zirconium(IV) fluoride (P21/c), Al(Zr) defect, in the growth that favours it most; r2SCAN with HSE06 band edges (remark: further charges may be stable); defect formation energy at mid-gap: 1.46 eV
bct In(101) on top of hexagonal MoS2(0001); r2SCAN+rVV10; closest atomic contact across the interface: 3.01 Å; interfacial dipole: -0.754 eV
Ti3Pt5 in contact with AlGaAs2(001); r2SCAN with HSE06 band edges (remark: this method failed its lab check); electron Schottky barrier: 0.55 eV; hole Schottky barrier: 1.19 eV
Ni2Cu4Al9 (P-3m1), Cd substituting for Cu (next to 8 Al and 3 Ni), 1 in 12; DFT-r2SCAN; a: 4.112 Å; cell parameter along the c axis: 14.78 Å; average nearest-neighbor distance at the 11-coordinate dopant site: 2.709 Å; lattice volume change on a per-atom basis: 1.788 %
MgTe (F-43m); Boltzmann equation in r2SCAN+rVV10; proportion of κL due to wave-like phonon tunnelling at 300 K (Boltzmann equation, r2SCAN): 0.73 %; r2SCAN Boltzmann-transport lattice thermal conductivity anisotropy (highest/lowest direction) at 300 K: 1.00; lattice contribution to the thermal conductivity along the least conducting axis at 300 K, calculated by solving the BTE with the r²SCAN functional: 15.24 W m-1 K-1; average phonon broadening relative to mode frequency at 300 K from the BTE with the r2SCAN functional: 0.83 %; average lattice thermal conductivity at 300 K (r2SCAN+rVV10): 15.2 W m-1 K-1
Cs2RbGaOS2 (P21/c); DFT-HSE06; HSE06 BTE lattice thermal conductivity κL in the best-conducting direction at 300 K: 0.39 W m-1 K-1
Co4GeN (C2/c); DFT-r2SCAN; main component Vzz of the EFG tensor at Ge: 7.43 ×10²¹ V/m²; Ge quadrupolar asymmetry parameter ηQ: 0.25; size of the Ge NMR quadrupolar coupling CQ: 35.2 MHz; max. NQR freq. (Ge): 5.84 MHz; main component Vzz of the EFG tensor at N: -1.15 ×10²¹ V/m²; N quadrupolar asymmetry parameter ηQ: 0.59
In4Al4NAs7 (R3m); GFN1-xTB (tight binding); cell volume per atom: 22.5 Å3/atom
C8H8Cl2CoN4 (I4122); r2SCAN+rVV10 and HSE06; elastic constant C11: 28.5 GPa; elastic constant C12: 8.4 GPa; elastic constant C13: 21.9 GPa; elastic constant C33: 61.2 GPa; elastic constant C44: 14.8 GPa; elastic constant C66: 10.2 GPa
Ag2FeSnS4 (Fmm2); DFT-PBEsol; maximum site-projected spin moment: 2.993 μB
zircon-type hafnium(IV) silicate, diffusion of interstitial silver, charge state +1; DFT-r2SCAN (remark: this method missed its lab check); migration barrier along [0 0 1]: 0.03 eV
BaB2PbO6 (R-3); DFT-r2SCAN; a: 5.111 Å; cell parameter along the c axis: 18.20 Å; ρ: 5.591 g/cm3; mean nearest-neighbour (NN) spacing: 1.589 Å; shortest Ba nearest-neighbour distance: 2.701 Å; largest Ba–ligand distance in the first coordination shell: 2.701 Å
Co3FeS4 (P-43m); DFT-r2SCAN; formation energy: -0.44 eV atom⁻¹
aluminum orthotantalate (C2/m), Ta(i) defect; r2SCAN with HSE06 band edges; ZPL for capture of a valence-band hole (initial charge state +3): 2.92 eV; relaxation energy for hole capture in charge state +3: 1.01 eV; mean phonon energy of the q → q + 1 hole-capture transition with q = +3: 66 meV; lower bound on the Huang–Rhys factor S for hole capture in charge state +3: 15.3; emission maximum assuming radiative hole capture by a center of charge +3: 1.91 eV
SrI2·6H2O (P321); r2SCAN+rVV10; size of the I NMR quadrupolar coupling CQ: 189 MHz; max. NQR freq. (I): 56.8 MHz
Ti6Ir5Ga (C2/m); DFT-r2SCAN; average Bader charge of Ti: 1.46 e; average Bader charge of Ir: -1.68 e; average Bader charge of Ga: -0.37 e
Ga3Al4As7 (R3m); DFT (LDA) (remark: doubtful: it includes the strain energy of another functional's geometry); formation energy: -0.42 eV atom⁻¹
K2HgThI6 (R3); r2SCAN+rVV10; main component Vzz of the EFG tensor at Th: -1.57 ×10²¹ V/m²; Th quadrupolar asymmetry parameter ηQ: 0.00; size of the Th NMR quadrupolar coupling CQ: 118 MHz; max. NQR freq. (Th): 35.4 MHz
Sr2CaPd2 (P4/mbm); DFT-r2SCAN; per-atom electron population of the occupied Pd(4d) states: 9.7; centre of gravity of the occupied Pd 4d states with respect to the Fermi energy: -2.55 eV
ordered MgSe0.2S0.8 (I4/mmm), at 300 K; DFT-r2SCAN; third-order force as a percentage of the second-order force for classical thermal displacements: 19; percent of heat-carrying phonon scattering due to four-phonon processes: 14; 100 × κC/(κP + κC): 6
CaAlTeO6 (P-31c); DFT-r2SCAN; magnetisation μ0M: 0.11 T; Fermi-level spin polarization: -100 %
Li4Zn(NH2)6 (C2221); DFT-HSE06; calculated Eg: 4.39 eV
KAgRuCl6 (P312); DFT-r2SCAN; cell volume per atom: 28.2 Å3/atom
andalusite (Al2SiO5), B(Si) defect; r2SCAN with HSE06 band edges; 300 K emission peak width (FWHM) for capture of a CBM electron by the 0 charge state: 0.92 eV
Ta2V3Si(11-20) slab (P63/mmc); DFT-PBEsol; workfunction: 3.84 eV
RbNdTe4 (P4/nbm), at 300 K; r2SCAN+rVV10; cutoff frequency for 50% of the phonon heat transport: 33 cm^-1; cutoff frequency for 90% of the phonon heat transport: 72 cm^-1
SrZnO2 (P3121); DFT-r2SCAN (remark: signs depend on the cell's orientation); SHG tensor component d11: 3.09 pm/V
Li5La5Si4N12 (P-4b2), Mg(La) defect, site 2d at 0 0.5 0.5, in the growth that favours it most; r2SCAN with HSE06 band edges (remark: further charges may be stable); defect formation energy at the valence band maximum (q = 0): 2.64 eV; defect formation energy at the valence band maximum (q = -1): 3.52 eV
GaIrS (Pmn21), (010) surface, ending in S over Ir, from the bulk band edges; DFT-HSE06; surface ionisation energy: 6.99 eV
spinel cadmium indium oxide (Fd-3m), +1.2% biaxial strain in the (111) plane; r2SCAN+rVV10; cell volume per atom: 14.0 Å3/atom [experimental value: unstrained CdIn2O4 (Fd-3m): volume = 13.75 Å³/atom (diffraction)]
Ga2GeTe (I-42d); r2SCAN+SOC (remark: The undoped crystal's own electrons and holes change the coefficient by 10 μV/K or more up to 10¹⁸ per cm³ at 900 K, and the second set's often at heavier doping and lower temperature too. Those values hang on the gap, and on giving electrons and holes the same relaxation time. r2SCAN usually makes a gap too narrow. HSE06 gives these bands a gap of 1.00 eV); undoped electrical conductivity over relaxation time at 600 K: 0.0058 ×10¹⁸ per Ω m s; undoped electrical conductivity over relaxation time at 900 K: 0.11 ×10¹⁸ per Ω m s
ordered Mg0.25Cd0.75Te (Pmm2); TASK; calculated Eg: 2.41 eV